LDA gives cubic Y4As3P (Pm-3m) a formation energy of -1.6 eV per atom. r2SCAN, for one domain at 0 K gives trigonal CaMgN2H2 (P3m1) a size of the longitudinal piezoelectric coefficient d along c of 0.7 pC/N. PBEsol gives tetragonal InBN2 (P-4m2) (remark: doubtful) a mean electronic relative permittivity of 8.102 and a long-wavelength refractive index (mean over directions) of 2.846. r2SCAN+D3(BJ)-ATM predicts that a 2D form of 4H-GaSe (3-layer stack) has a cleavage energy of 0.2 J/m². r2SCAN+rVV10 gives orthorhombic Rb3V2Cl7 (Cmmm) a largest atomic moment of 2.32 μB, a magnetisation of 0.00 T and a lead of parallel spins over the best other order of -219 meV per magnetic atom. GW (G0W0 from LDA) gives B1 KF a computed smallest direct gap of 10.18 eV. In experiments on KF (Fm-3m), the band gap is 10.8 eV. r2SCAN predicts that Cr3Si-type Ti3Pt has a formation energy of -0.7 eV per atom. HSE06 predicts that trigonal HgZr2TiS6 (P-3m1) has a band gap by HSE06 of 0.36 eV. HSEsol gives monoclinic TlAlSi2Te6 (C2) a volume of 37 Å³ per atom. PBE predicts that a Sb_Si center (next to 4 Hf, 2 Si and 3 Ti) in monoclinic HfTiSi2 (P21/m) (1/16 substitution) (remark: doubtful: the average over energy may be far from the value at the Fermi level itself, and can even change the other way) has a density of states within about 0.4 eV of the Fermi level of 0.386 states/eV per atom. r2SCAN predicts that LiGa2 (Imma) has a density of 4.73 g/cm³, a cohesive energy of 2.69 eV/atom and a states at Fermi level of 0.21 per eV per atom. PBEsol predicts that WMo2 (I4/mmm) has a lattice constant a of 3.138 Å, a lattice constant c of 9.423 Å, a density of 13.45 g/cm³ and a mean distance to the nearest neighbour of 2.718 Å. LDA predicts that trigonal GaAl2P2As (P3m1) (+1% biaxial strain parallel to (0001)) (remark: doubtful) has a mean electron effective mass of 0.33 electron masses. LDA gives Cd2SeTe (P-4m2) a computed band gap of 0.4 eV. SevenNet-0 (machine-learned potential) gives cubic LiRuSc2 (Fm-3m) a lowest optical phonon at the zone centre (negative if imaginary) of 51.46 cm⁻¹. PET-OMAD-S (machine-learned potential) gives the (010) face of monoclinic In2AlPSb2 (Cm) (6.6 Å slab) a surface energy of 0.6 J/m².